DFT results

Calculations on Zr2AuAl2 intermetallic (C2/m, no. 12) with DFT-r2SCAN yield a volume of 19.2 Å³ per atom.

Calculations on the tin vanadium oxide SnV3O9 (Cc, no. 9) with r²SCAN+U yield a volume of 16.2 Å³ per atom.

With r²SCAN+SOC, we obtain for the strontium thorium lithium telluride Sr2ThLi2Te5 (C2/m, no. 12) a volume of 32.8 Å³ per atom.

Calculations on Hf5CoAs3 (Pnma) with DFT-r2SCAN yield a volume of 18.4 Å³ per atom.

With DFT-r2SCAN, we obtain for lanarkite (Pb2O(SO4)) a volume of 15.7 Å³ per atom. As measured, it has a volume of 15.39 Å³/atom (diffraction).

Calculations on the tantalum molybdenum boride TaMoB2 (Amm2, no. 38) with DFT-r2SCAN yield a volume of 10.8 Å³ per atom.

With r²SCAN+U, we obtain for CaCoAs2O7 (P21/c, no. 14) a volume of 13.1 Å³ per atom.

Calculations on wurtz-stannite Ag2CdGeS4 with PET-OMAD-S (machine-learned potential) yield a volume of 22.3 Å³ per atom.

Calculations on NiP4O11 (P21/c) with r²SCAN+U+rVV10 yield a volume of 12.6 Å³ per atom. Experimentally, NiP4O11 (P21/c) has a volume of 12.85 Å³/atom (299 K, diffraction).

Calculations on HfRhAu2 (P4/mmm) with DFT (LDA) yield a volume of 16.4 Å³ per atom.

With DFT (LDA), we obtain for Ga2NAs (R3m, no. 160) (at 6 GPa) a volume of 15.5 Å³ per atom.

Calculations on Rb2LiPBr6 (Fm-3m) with r²SCAN+rVV10 yield a volume of 28.9 Å³ per atom.